compound & symmetry & system & experiment & method & remark & result \\
\hline
In₂Sn₃Cl₈ & C2/m, #12 & - & - & r2SCAN+rVV10 & - & field gradient Vzz (In) -2.92 ×10²¹ V/m²; field gradient's asymmetry (In) 0.10; quadrupole coupling size (In) 54.4 MHz; highest NQR line (In) 9.06 MHz \\
rhenium trichloride (ReCl₃) & R3̄m, #166 & - & volume = 26.13 Å³/atom (diffraction) & PET-MAD (a learned potential that was trained on r2SCAN), at its own relaxed structure and not DFT's & - & volume 27.1 Å³ per atom \\
Ru2CoNi2Al3 & R3m & +1% uniaxial strain along [1-100] & - & HSEsol & doubtful: the cells may be in different spin or electronic states, so their differences needn't come from the stated change & net magnetic moment 0.40 μB per atom \\
Na₄(SeO₄)₂·3H₂O & Fdd2, #43 & - & - & hybrid DFT (HSE06) & - & calculated band gap 5.94 eV \\